In the lab, Ni2Hf3Si3 (Cmcm) shows a volume of 15.35 Å³/atom (diffraction) and a density of 9.97 g/cm³ (orthorhombic, X-ray density, X-ray diffraction).
Q: What does r2SCAN give for Ni2Hf3Si3 (Cmcm, #63)?
A: The zero-point volume expansion is 0.41 % of volume, the average atomic volume at 300 K is 15.19 Å^3/atom, the density at 300 K is 10.07 g/cm^3, the bulk modulus K_0 in the static approximation is 179 GPa, the bulk modulus at 0 K is 176 GPa and the bulk modulus at 300 K is 173 GPa.

Task: estimate the r2SCAN result for Ti3Sc5N8 (R-3m, #166).
Answer: zero-point volume expansion 0.77 % of volume, average atomic volume at 300 K 10.66 Å^3/atom, density at 300 K 4.68 g/cm^3, bulk modulus K_0 in the static approximation 242 GPa, bulk modulus at 0 K 236 GPa and bulk modulus at 300 K 233 GPa

Q: What does r2SCAN give for NbBi12O20 (I23, #197)?
A: The zero-point volume expansion is 0.54 % of volume, the average atomic volume at 300 K is 16.87 Å^3/atom, the density at 300 K is 8.71 g/cm^3, the bulk modulus K_0 in the static approximation is 54 GPa, the bulk modulus at 0 K is 52 GPa and the bulk modulus at 300 K is 50 GPa.

Measurements on Pd3Fe (Pm-3m) find a bulk modulus of 183 GPa (atomically ordered cubic (Cu3Au type), high-pressure powder neutron diffraction).
Q: What does r2SCAN give for L12 Pd3Fe (Pm-3m, #221)?
A: The zero-point volume expansion is 0.42 % of volume, the average atomic volume at 300 K is 14.57 Å^3/atom, the density at 300 K is 10.69 g/cm^3, the bulk modulus K_0 in the static approximation is 186 GPa, the bulk modulus at 0 K is 183 GPa and the bulk modulus at 300 K is 176 GPa.